formula & space group & system & method & remark & result & measured \\
\hline
L12 Al$_3$Zr & Pm-3m & - & PBEsol & - & mean atomic volume 16.9 A^3/atom & Al3Zr (I4/mmm): volume = 17.34 Å³/atom (diffraction) \\
LiAlB2 & R-3m & - & r²SCAN & - & ρ 2.11 g/cc; cohesive energy (E$_{coh}$) 4.54 eV/atom; D(E$_F$) 0.216 per eV per atom & - \\
MoTeO6 & Pc & - & r²SCAN & - & electronic dielectric constant 5.21; frequency of the lowest-lying optical mode 94 cm⁻¹; max. Gamma-point phonon frequency (incl. LO/TO splitting) 1022 cm⁻¹; largest principal refractive index 2.38; largest principal Born effective charge of Mo 7.45 e & - \\
Al$_2$Si$_2$Sr & P-3m1 & - & WC & - & calculated E$_g$ 0.00 eV & - \\
RbMoRuAs2 & I-4m2 & - & PBE & - & mean atomic volume 23.5 A^3/atom & - \\
OsAlB & Cmcm & - & r²SCAN & - & formation enthalpy -0.03 eV/atom & - \\
F$_7$In$_2$Tl$_3$ & P312 & - & optB86b-vdW & - & mean atomic volume 21.1 A^3/atom & - \\
MoPt2 & Immm & - & PBE & - & ρ 17.49 g/cc; E$_{hull}$ (compound itself excluded from the hull) -70 meV atom⁻¹; cohesive energy (E$_{coh}$) 6.17 eV/atom; D(E$_F$) 0.65 per eV per atom & - \\
CoFeN$_4$Sr$_4$ & Cm & - & r²SCAN & - & ρ 4.79 g/cc; E$_{hull}$ (compound itself excluded from the hull) 43 meV atom⁻¹; cohesive energy (E$_{coh}$) 4.26 eV/atom & - \\
H$_4$N$_2$SrTh$_2$ & I4/mmm & - & r²SCAN & - & ρ 6.70 g/cc; cohesive energy (E$_{coh}$) 4.78 eV/atom & - \\
HfSeTe & P3m1 & nanosheet, 2 layers & PBE+D3(BJ) & - & cleavage energy E$_{cl}$ 0.48 J/m2 & - \\
tetragonal CaSi$_2$ & - & - & WC & - & electronic density of states near the Fermi level (within about 0.2 eV) 0.262 states/eV per atom & - \\
zinc-blende AsGa & - & - & r2SCAN, on the structure from r2SCAN+rVV10, of the electrons alone, at long wavelengths & - & r2SCAN refractive index 3.385; optical birefringence from the r2SCAN functional 0.000 & refractive index = 3.6 (cubic -43m) \\
SmTe$_4$Tl$_5$ & P-1 & - & HSE06 & 4f levels left out & calculated minimum direct band gap 1.03 eV & - \\
GdPtGe & P-6m2 & - & r²SCAN & - & ρ 11.59 g/cc; cohesive energy (E$_{coh}$) 5.67 eV/atom; D(E$_F$) 0.50 per eV per atom & - \\
FeMnS$_2$ & Pccm & - & r²SCAN & - & ρ 3.54 g/cc; E$_{hull}$ (compound itself excluded from the hull) 95 meV atom⁻¹; cohesive energy (E$_{coh}$) 4.19 eV/atom & - \\
CrN & I4/mcm & - & r²SCAN & - & ρ 4.71 g/cc; E$_{hull}$ (compound itself excluded from the hull) 288 meV atom⁻¹; cohesive energy (E$_{coh}$) 4.71 eV/atom & CrN (B1, Fm-3m): density = 6.1 g/cm³ (X-ray density); CrN (NaCl type, Fm-3m): cohesive energy = 5.14 eV per atom \\
PbS$_4$Y$_3$ & Pm-3m & - & PBEsol & - & mean atomic volume 21.7 A^3/atom & - \\
B2 MgLa & Pm-3m & +2% uniaxial strain along [001] & PBEsol & - & ρ 4.519 g/cc; average nearest-neighbor distance ⟨d$_{NN}$⟩ 3.390 angstrom; shortest bond length from La to its first coordination sphere 3.390 angstrom; maximum first-shell La–neighbour separation r$_{max}$ 3.390 angstrom; average transverse strain -0.779 % & - \\
Ag$_2$AsO$_6$Ru & P-1 & - & r²SCAN & - & ρ 5.96 g/cc; E$_{hull}$ (compound itself excluded from the hull) 34 meV atom⁻¹; cohesive energy (E$_{coh}$) 4.07 eV/atom & - \\
Mo2AsSb & P-6m2 & - & r²SCAN & - & formation enthalpy 0.00 eV/atom & - \\
W2Al3 & I4/mmm & - & r²SCAN & - & C$_{33}$ 310.9 GPa; C$_{44}$ 107.7 GPa; Drude ħω_p (rms average over x, y and z) 4.350 eV; basal-plane Drude plasma energy ħω_p 4.670 eV; bare c-axis plasma frequency ω$_p$,c 3.626 eV; bulk resistivity × MFP, directional mean 13.46 10⁻¹⁶ Ω m² & - \\
B$_3$Ca$_5$N$_5$Ni$_2$ & P4mm & - & PBE & - & ρ 3.50 g/cc; E$_{hull}$ (compound itself excluded from the hull) 26 meV atom⁻¹; cohesive energy (E$_{coh}$) 5.22 eV/atom; D(E$_F$) 0.14 per eV per atom & - \\
Hf$_2$RhTc & Fm-3m & - & r²SCAN & - & formation enthalpy -0.83 eV/atom & - \\